DFT results

HSE06, on the structure from r2SCANh predicts that Na2Ti6O13 [C2/m] has an electronic permittivity in HSE06 of 4.31.
r2SCAN with spin–orbit coupling predicts that chalcopyrite GaCuSe2 (remark: The undoped crystal's own electrons and holes change the coefficient by 10 μV/K or more up to 10¹⁸ per cm³ at 600 K and up to 10¹⁹ at 900 K, and the second set's often at heavier doping and lower temperature too. Those values, of which some even have their sign reversed, hang on the gap, and on giving electrons and holes the same relaxation time. r2SCAN usually makes a gap too narrow. HSE06 gives these bands a gap of 1.30 eV) has a undoped carriers of each sign (300 K) of 8.3e+13 per cm³, a undoped carriers of each sign (600 K) of 6.3e+16 per cm³ and a undoped carriers of each sign (900 K) of 8.4e+17 per cm³.
HSE06 predicts that Mo2YLiO8 [P-1, triclinic] has a calculated least direct gap of 4.97 eV, a calculated band gap with spin-orbit coupling of 4.94 eV, a density of 4.38 g/cm³ and an energy above competing phases of 53 meV/atom. Experimentally, Mo2YLiO8 (scheelite, I41/a) has a density of 4.67 g/cm³ (single crystal).
r2SCAN+U+rVV10 gives C3H3LiMnO6 [P213, cubic] an electrons per atom (filled shells, Mn 3d) of 5.2, a band centre from the valence band top (filled shells, Mn 3d) of -2.04 eV, an electrons per atom (filled shells, H 1s) of 0.8, a band centre from the valence band top (filled shells, H 1s) of -6.71 eV, an electrons per atom (filled shells, C 2p) of 2.0 and a band centre from the valence band top (filled shells, C 2p) of -7.22 eV.
B3LYP predicts that α-quartz GeO2 [P3121, trigonal] (remark: without LO-TO splitting) has a top optical phonon of 952 cm-1. In experiments on GeO2 (P3121), the highest zone-centre phonon is 960 cm⁻¹ (Raman).
r2SCAN predicts that PtPdIrRu [P4mm, tetragonal] has a mean Bader basin volume (Ru) of 12.6 Å³, a mean Bader basin volume (Ir) of 15.0 Å³, a mean Bader basin volume (Pd) of 14.1 Å³ and a mean Bader basin volume (Pt) of 16.1 Å³.
r2SCAN predicts that Zr6MgO12 [R-3, rhombohedral] has a density of 5.68 g/cm³.
r2SCAN predicts that Sn10PtPd4 [R-3m, rhombohedral] has a volume of 22.7 Å³/atom.
r2SCAN+rVV10 predicts that PbRb2SeS [P21/m, monoclinic] has a mean electron mass of 0.53 m_e.
r2SCAN predicts that Ag7Te2S2 [C2/m] has a unscreened plasma energy of free electrons of 2.22 eV, a least unscreened plasma energy over polarisations of 1.62 eV, a lowest plasmon of 11.55 eV, a sunlight absorbed by an opaque piece of 68 %, a daylight through a 10 nm film of 52 % and a width of hyperbolic range of 0.00 eV.
r2SCAN predicts that Ti3AlC [Cmcm] has a resistivity times mean free path along worst axis of 39.1 ×10⁻¹⁶ Ω m².
r2SCAN+rVV10 predicts that HgBiSbS4 [C2/m, monoclinic] has an energy above hull of 5 meV/atom, a cohesive energy of 2.97 eV/atom, a density of 6.21 g/cm³ and a formation energy with spin-orbit coupling of -0.300 eV/atom.
r2SCAN gives the (11-20) surface plane of W2Ba3O9 [R-3c, rhombohedral] (top layer Ba3O2, then O, from the bulk band edges) a surface ionization energy of 4.51 eV.
r2SCAN gives AlCoTa4 [P4/mcc, tetragonal] a mean Bader charge (Ta) of 0.50 e and a mean Bader charge (Co) of -1.47 e.
rSCAN predicts that AlB3Sb2As2 [Cm, monoclinic] (remark: doubtful: it includes the strain energy of another functional's geometry) has an energy of mixing from AlB3As4 and AlB3Sb4 in the Cm structure of 93.91 meV/atom.
r2SCAN+rVV10 predicts that NpInNaS4 [Imma, orthorhombic] has an energy above hull of 87 meV/atom, a cohesive energy of 4.35 eV/atom, a density of 4.73 g/cm³ and a formation energy with spin-orbit coupling of -1.343 eV/atom.
r2SCAN+rVV10 gives a-Ge0.36Sb0.32Te0.32 (remark: a learned potential made the glass; this method failed its lab check; its conductivities tend to be low) a Allen-Feldman thermal conductivity (600 K) of 0.161 W/(m K).
r2SCAN+rVV10 gives Ba2Sn3Sb6 [Pnma] an electron density of states mass of 0.59 m_e, an effective density of conduction states at 300 K of 1.1e+19 per cm³, a distance to the next conduction band of 0.00 eV, a hole mass of 0.93 m_e, a hole density of states mass of 1.2 m_e and an effective density of valence states at 300 K of 3.4e+19 per cm³.
HSE06 predicts that LiAcPH [P4/nmm] has a lattice constant a of 4.128 Å, a lattice constant c of 8.580 Å, a density of 6.041 g/cm³ and a mean distance to the nearest neighbour of 2.575 Å.
r2SCAN gives the (101) surface of Mn2As [P4/nmm] (ending in As over Mn) a moment within spheres of topmost atoms (Mn) of 4.19 μB.
r2SCAN predicts that BiAgCaS3 [P21/m, monoclinic] has a distance to the next valence band of 0.17 eV.
r2SCAN predicts that ReMo8Sc15O48 [Fmm2, orthorhombic] has a volume of 11.7 Å³/atom.
r2SCAN+rVV10 gives Pd2S3 [Pmmn] a volume of 21.2 Å³/atom.
HSE06+D3(BJ) predicts that VCdO3 [P-1, triclinic] (remark: doubtful) has a hole mass (harmonic mean over directions) of 0.419 m_e.
r2SCAN predicts that Au2RhMg [P4/mmm, tetragonal] has a nearest neighbours (Au–Au) of 2.83 Å and a nearest neighbours (Mg–Rh) of 2.83 Å.
r2SCAN gives HgCu2SiTeS3 [Cm, monoclinic] a bulk modulus of 69 GPa.
r2SCAN predicts that CrUB4 [Pbam, orthorhombic] has a sizes of spin moments (with spin-orbit coupling, U) of 0.98 μB and a sizes of spin moments (with spin-orbit coupling, Cr) of 1.36 μB.
r2SCAN predicts that the Hf–Nb antisite pair in NbHfO4 [P21/c, monoclinic] (charge: 0) has an energy to exchange two nearby atoms of -0.59 eV.
r2SCAN predicts that Na2BaSi2O6 [P21] (at 300 K) has a median speed (heat carriers along the worst direction) of 1.4 km/s and a median lifetime (heat carriers along the worst direction) of 3.0 ps.
r2SCAN predicts that Pt3Y8Se4S [R-3m, rhombohedral] has a wavelength (dip in reflectance) of 580 nm and a reflectance (dip in reflectance) of 20 %.
HSE06 predicts that WZr3N6 [Ia-3, cubic] has a calculated band gap of 1.86 eV.
r2SCAN+rVV10 predicts that IrBa2S [P21/m, monoclinic] has a mean interband ε2 from 800 to 2500 nm of 6.7.